Simulation summary

## IrSb3 (Im-3)
r2SCAN+rVV10 results
ΔE_f: -0.4 eV atom⁻¹
experiment: formation enthalpy -182 kJ/mol (powder, high-temperature direct synthesis calorimetry)